Calculated properties

compound, space group, system, measured, theory, remark, result
Fe2P-type Pd2Ge, -, -, -, r2SCAN meta-GGA, -, mean Pd on-site force constant 116 N/m; mean Ge on-site force constant 139 N/m
PdPt9Cu2, P4/mmm, -, -, r2SCAN meta-GGA, -, average volume per atom 14.7 Å^3/atom
Mg2Ga7Al2, P-1, -, -, r2SCAN meta-GGA, -, mean Bader atomic volume of magnesium 8.2 Å3; mean Bader atomic volume of gallium 23.7 Å3; mean Bader atomic volume of aluminum 13.4 Å3
K2CN2, C2/m, at 300 K, -, r2SCAN meta-GGA, -, isochoric volumetric heat capacity 1.77 MJ/(m³ K)
V2Ni8Pt, C2/m, -, -, r2SCAN meta-GGA, -, intraband plasma frequency 2.55 eV; Fermi velocity vF (rms) 1.72 ×10⁵ m/s; λ × ρ0 14.7 ×10⁻¹⁶ Ω m²; lowest plasma frequency ωp 2.25 eV; maximum Drude plasma frequency 2.90 eV; figure of merit ρλ along the optimal transport axis 12.6 ×10⁻¹⁶ Ω m²
zinc-blende GaAs, F-43m, Cu on Ga's site next to a vacancy of As, -, HSE06 hybrid DFT, the host may rearrange around Cu_Ga–v_As(-3), (1−/3−) thermodynamic transition level above the valence band edge 1.31 eV; (1−/3−) thermodynamic transition level below the conduction band edge 0.04 eV
YAgSnTe3, Cmcm, -, -, r2SCAN+rVV10 shifted to the HSE06 gap, -, refractive index in the long-wavelength limit 3.74; optical dielectric constant 14.0; refractive index n (λ = 589 nm) 5.24; Δn (long-wavelength limit) 0.307; birefringence at 589 nm 0.807; direct absorption edge (α = 1 μm⁻¹) 1.63 eV
Cs2Mo3As3, P-6m2, -, -, r2SCAN+rVV10, -, ΔEf -0.44 eV atom⁻¹
ZrGe2O6, C2/c, "F on O's site, site 8f at 0.13 0.49 0.95", -, HSE06 hybrid DFT, further charges may be stable, (1+/1−) thermodynamic transition level above the valence band edge 4.16 eV; (1+/1−) thermodynamic transition level below the conduction band edge 1.89 eV
BaCa2MgCd5AsP5, Cm, carriers: electrons, -, HSE06 hybrid DFT, -, "minimum direct CB1–CB2 splitting near the CBM (HSE06, up to 5 eV) 0.32 eV"
Zr2CoH5, P4/ncc, -, -, r2SCAN meta-GGA, -, logarithmic derivative of the magnetic moment with respect to volume 1.15; bulk modulus (K) 144 GPa
PbZrO3(001) [Pbam] on top of AlP(100) [F-43m], -, -, -, r2SCAN+rVV10, -, work of separation 1.76 J/m^2; minimum atom–atom distance between film and substrate 1.76 angstrom; interface dipole -2.09 eV
GaN/In0.1875Ga0.8125N on GaN(0001), -, -, -, HSE06 with spin–orbit coupling, -, CBO (In0.1875Ga0.8125N relative to GaN) -0.535 eV; theoretical bandgap of GaN 3.223 eV; theoretical bandgap of In0.1875Ga0.8125N 2.385 eV
SrCl4, P-1, -, -, HSE06 hybrid DFT, -, theoretical band gap 4.06 eV
BiMg2MnO6, P1, -, -, r2SCAN+U, -, "phonon mean free path at 50% cumulative lattice thermal conductivity at 300 K (BTE, r2SCAN+U) 70.8 nm; four-phonon scattering fraction for heat-carrying modes at 300 K from the Boltzmann transport equation with r2SCAN+U 4.0 %"
ZnAl2Se2S2, C2, -, -, r2SCAN meta-GGA, -, Fröhlich α (electrons) 0.681; polaron binding energy for electrons 29 meV; electron polaron effective mass 0.33 m_e; αh 1.55; stabilisation energy of the hole polaron 66 meV; hole effective mass including the polaron correction 1.7 m_e
Ti5Ga3S, P63/mcm, -, -, r2SCAN meta-GGA, "metallic, and in good metals electrons carry most of the heat", bulk/shear modulus ratio 1.39; longitudinal elastic wave velocity (vl) 6.72 km s⁻¹; transverse speed of sound 4.07 km s⁻¹; average elastic wave velocity vm 4.50 km s⁻¹; Debye temp. 534 K; κ_min 1.3 W m-1 K-1
Ca3Ti2O7, Cmc21, -, "refractive index = 2.22 (at 589 nm, in the basal plane)", r2SCAN meta-GGA, -, optical dielectric constant 4.88; ionic permittivity 67.1; refraction index 2.21; Δn 0.043; reflectance in the transparent region below the gap 0.142; electronic dipole polarizability 19.2 Å³ per formula unit
MoTiSiGe3, C2, -, -, r2SCAN meta-GGA, -, ΔEf -0.26 eV atom⁻¹
GaVO4, Cmcm, p-type carriers, -, HSE06 with spin–orbit coupling, -, Seebeck coefficient at 600 K and a carrier concentration of 1e+18 cm⁻³ 685 μV/K; Seebeck coefficient at 600 K and a carrier concentration of 1e+19 cm⁻³ 487 μV/K; Seebeck coefficient at 600 K and a carrier concentration of 1e+20 cm⁻³ 294 μV/K; Seebeck coefficient at 600 K and a carrier concentration of 1e+21 cm⁻³ 138 μV/K
SrCaNBr, P63mc, -, -, PET-MAD-S 1.6 (machine-learned potential), -, average volume per atom 22.5 Å^3/atom
InGaZnO4, P2/m, "vacancy of Ga next to interstitial H, an ordered alloy", -, HSE06 hybrid DFT, -, metastable (1−/2−) thermodynamic transition level above the valence band edge 1.25 eV; metastable (1−/2−) thermodynamic transition level below the conduction band edge 1.74 eV
BaAu2SnSeS3, P1, -, -, r2SCAN+rVV10, -, EFG Vzz (Se) -27.5 ×10²¹ V/m²; (Vxx − Vyy)/Vzz at the Se site 0.76
Pd2Ag3Au4, C2/m, -, -, r2SCAN meta-GGA, -, real permittivity ε′ at 633 nm -8.7; imaginary relative permittivity (2nk) at 633 nm 13
CsTl2WBr8, P2/m, -, -, r2SCAN meta-GGA, -, average spin moment ms per W site including the moments it induces 1 μB
WMoSeS3, P3m1, at 300 K, -, r2SCAN+rVV10, -, force from third-order IFCs as % of that from second-order IFCs at classical thermal displacements 12; percentage of the inverse lifetime of heat-carrying phonons due to four-phonon collisions 3; coherence contribution to lattice thermal conductivity in percent 0.00
Tl2Cu2SnS4, Ibam, -, "volume = 22.58 Å³/atom (175 K, diffraction)", HSE06 hybrid DFT, -, average volume per atom 23.5 Å^3/atom
Al2O3 glass, -, "Si_O, mean over sites", -, HSE06 hybrid DFT, this method missed its lab check; a learned potential made the glass; often inside a band, "E_vert(-1→-2) referenced to the valence band maximum 6.21 eV; vertical transition level (-1 → -2), depth below the conduction band minimum -0.74 eV"
Hf3Zn3N(1 1 1) surface, Fd-3m, "terminated by 3 Zn, with 3 Hf beneath", -, r2SCAN meta-GGA, -, WF 4.19 eV
Ca2Rh4AgSb3, P-4m2, -, -, r2SCAN meta-GGA, -, ΔEf -0.64 eV atom⁻¹
HfZrO4, Cmmm, -, -, r2SCAN meta-GGA, -, bulk modulus 220 GPa
"HfO2(100) [P42/nmc]/Ge(111) [Fd-3m] heterostructure, lattice match 3", -, -, "the interface of Ge with HfO2: valence band offset = 3 eV (Ge's edge is the higher, film, oxide grown by MOCVD, internal photoemission), conduction band offset = 2.2 eV (HfO2's edge is the higher, film, MBE oxide on nitridated Ge, internal photoemission)", r2SCAN+rVV10 with HSE06 band edges, -, VBO (HfO2 relative to Ge) -4.09 eV; CBO (HfO2 relative to Ge) 1.54 eV